First-principles data

| formula | space group | system | expt. | theory | remark | result |
|---|---|---|---|---|---|---|
| Ga6Se5S | P3m1 | +2.4% [1-100] uniaxial strain | - | rVV10 | - | calculated band gap 0.18 eV |
| YFe2Si2 | I4/mmm | (105) surface, no spin | - | GGA-PBEsol | - | surface energy 2.15 J/m2 |
| Ba3Sc4O9 | R-3 | - | - | r²SCAN | - | elastic constant (C15) 1.2 GPa |
| KNiPuBr6 | P-31c | - | - | r2SCAN+U | - | mean Bader basin volume (K) 23.1 Å³; mean Bader basin volume (Ni) 11.5 Å³; mean Bader basin volume (Pu) 21.7 Å³; mean Bader basin volume (Br) 40.6 Å³ |
| ordered SrSn0.5Ge0.5 | P2_1/m | recoil-free γ-ray resonance absorption by tin-119 | - | r²SCAN | - | isomer shift against CaSnO3 or SnO2 (Sn) 1.96 mm/s; quadrupole splitting (Sn) 1.88 mm/s; field gradient Vzz (Sn) -21.2 ×10²¹ V/m²; field gradient's asymmetry (Sn) 0.66 |
| Pt2ZnIn2 | P-3m1 | - | - | r²SCAN | - | states at the Fermi level 0.28 per eV per atom |
| VRu | Pmma | - | - | r²SCAN | - | net moment 0.00 μB/atom |
| ordered TlBr0.8Cl0.2 | Immm | - | - | r2SCAN+rVV10 | - | nearest neighbours (Tl–Cl) 3.18 Å; nearest neighbours (Tl–Br) 3.28 Å |
| Sn5Te6 | R-3m | - | - | r²SCAN | - | phonon energy below which half of the resistivity at 77 K lies 7.1 meV |
| NaLaSnO4 | P4/nmm | - | - | HSE | - | calculated smallest direct gap 3.998 eV |
| Mg8CuZn2 | C2/m | - | - | r²SCAN | - | colour CIELAB (L*) 93; colour CIELAB (a*) 0.00; colour CIELAB (b*) -1; colour CIELAB (C*) 1 |
| Rh2Pd4Pt5 | C2/m | - | - | r²SCAN | - | sizes of spin moments (with spin-orbit coupling, Rh) 1.15 μB; sizes of spin moments (with spin-orbit coupling, Pd) 0.33 μB; net spin moment (with spin-orbit coupling) 5.35 μB per formula unit |
| KTO | Pm-3m | - | smallest direct gap = 4.15 eV (295 K, spectroscopic ellipsometry) | r²SCAN | - | calculated least direct gap with spin-orbit coupling 3.06 eV |
| Al4TiO8 | C2/m | at 300 K | - | r²SCAN | - | median free path (heat carriers) 34 nm; median speed (heat carriers) 4.9 km/s; median lifetime (heat carriers) 7.1 ps |
| CuBSeS | I2_12_12_1 | - | - | r²SCAN | - | shear modulus 59.5 GPa; Young's modulus 151 GPa; Poisson ratio 0.27; density 4.99 g/cm³; hydrostatic bulk modulus 108 GPa; universal anisotropy index 0.57 |
| LiAgCaPbBr6 | R3 | - | - | r²SCAN | doubtful | hole mass (harmonic mean over directions) 3.421 m_e |